Calculated properties

Task: estimate the HSE06@PBE result for zincblende indium(III) phosphide.
Answer: calculated band gap 1.3 eV
Measurements on it find a band gap of 1.35 eV (sphalerite, at Γ).

Task: estimate the HSE result for BiTaO4 (Pnna).
Answer: calculated band gap 4.5 eV
Experimentally, BiTaO4 (P-1) has a band gap of 3.06 eV (powder, UV-vis diffuse reflectance).

Q: What does HSE give for Cs₂Cu₂TiSe₄ (P4₂/mcm)?
A: The calculated band gap is 2.2 eV.

Q: What does GW (G₀W₀@r2SCAN) give for SrCd₂O₃ (R3m) (start: r²SCAN)?
A: The calculated band gap is 2.1 eV.

Task: estimate the HSEsol result for the (11-20) surface of ScCuS2 (P3m1) (7.4 Å film).
Answer: calculated band gap 2.5 eV
As measured, bulk ScCuS2 (P3m1) has a band gap of 1.8 eV (optical absorption).

Task: estimate the r²SCAN result for dicesium cadmium tetrabromide (I4/mmm).
Answer: calculated band gap 3.0 eV

Q: What does PBE+D4 give for face-centered cubic aluminum ((001) in-plane biaxial strain of +1.5%, no out-of-plane cell relaxation)?
A: The calculated band gap is 0.0 eV.
When unstrained Al (Fm-3m) is measured, the band gap is 0 eV (a metal, no gap).

Task: estimate the HSE result for CsTlSnCl₆ (F4̄3m).
Answer: calculated band gap 3.8 eV

Q: What does GGA-PBE give for L12 ScAl3 (Pm-3m) (at 10 GPa)?
A: The calculated band gap is 0.0 eV.

Q: What does r²SCAN give for CaNi₂ (Fd3̄m) (cell parameters taken from CaPd₂)?
A: The calculated band gap is 0.0 eV.

Task: estimate the HSE result for silicon (P6₁22).
Answer: calculated band gap 2.1 eV
Experiment gives Si (α) a band gap of 1.1 eV.

Task: estimate the GGA-PBE result for thallium(I) chloride (Fm3̄m).
Answer: calculated band gap 2.6 eV
Experiment gives TlCl (cubic, Pm-3m) a band gap of 3.2 eV.

Q: What does HSE03 give for zinc indium selenide (I4̄)?
A: The calculated band gap is 1.7 eV.
In the lab, it shows a band gap of 1.82 eV (defect chalcopyrite, 298 K).

Task: estimate the r²SCAN result for a 2D slab of ordered TaWS₂Te₁.₅Se₀.₅.
Answer: calculated band gap 0.0 eV

Task: estimate the HSE result for MgSn₂F₆ (P2₁/c).
Answer: calculated band gap 4.8 eV

Task: estimate the r2SCANh result for LiBiSe₂ (P3̄m1).
Answer: calculated band gap 1.8 eV

Task: estimate the HSE result for NbI₅Cl₆ (P1̄).
Answer: calculated band gap 1.9 eV

Task: estimate the LDA result for titania (Pnma).
Answer: calculated band gap 2.9 eV
Experiment gives TiO2 (TiO2(B)) a band gap of 3.0 eV (n-type).

Task: estimate the HSE result for CaSnSe₂ (R3̄m).
Answer: calculated band gap 1.5 eV

Task: estimate the HSE result for cesium monoantimonide (P2₁/c).
Answer: calculated band gap 1.1 eV
As measured, CsSb (P212121) has a band gap of 0.8 eV.

Q: What does HSE give for KMnP (P4/nmm)?
A: The calculated band gap is 2.1 eV.

Task: estimate the HSE result for lutetium pyrosilicate (Fd3̄m).
Answer: calculated band gap 7.0 eV
In experiments on Lu2Si2O7 (C2/m), the optical gap is 7.15 eV (10 K, exciton peak in synchrotron VUV luminescence excitation).

Task: estimate the GGA-PBEsol result for zirconium disilicide (Fddd) (cell parameters taken from TiSi₂).
Answer: calculated band gap 0.0 eV
When unstrained ZrSi2 (Cmcm) is measured, the band gap is 0 eV (metallic, no gap).

Q: What does r²SCAN give for Li₂CoBeP₂ (P4̄m2)?
A: The calculated band gap is 0.0 eV.

Task: estimate the r²SCAN result for a (110)-cut slab of indium(III) antimonide (t ≈ 11 Å, outermost Sb atoms replaced with Bi).
Answer: calculated band gap 0.7 eV

Task: estimate the r²SCAN result for LiRh₃ (Imm2).
Answer: calculated band gap 0.0 eV

Q: What does GW (G₀W₀@r2SCAN) give for K4MgZnO4 (I222)?
A: The calculated band gap is 5.0 eV.

Q: What does GGA-PBE give for Na₅InO₄ (Pmmn)?
A: The calculated band gap is 1.8 eV.

Task: estimate the r²SCAN result for potassium calcium fluoride fluoroperovskite (Pm3̄m).
Answer: calculated band gap 7.1 eV
In the lab, KCaF3 (Pnma) shows a band gap of 10.86 eV.

Q: What does HSE give for CsBaF₃ (Cmcm)?
A: The calculated band gap is 8.0 eV.

Q: What does r2SCAN0 give for rorisite (CaFCl) (pressure: 2 GPa)?
A: The calculated band gap is 8.3 eV.

Task: estimate the HSE result for InBNP (P3m1).
Answer: calculated band gap 0.7 eV